DFT results

According to DFT (LDA), Fe3Al2Ge3 in P-1 has an average volume per atom of 13 A^3/atom.
At the DFT-PBEsol level, magnesium oxide shows an average volume per atom of 9 A^3/atom. In experiments on MgO (Fm-3m), the volume is 9.35 Å³/atom (300 K, diffraction).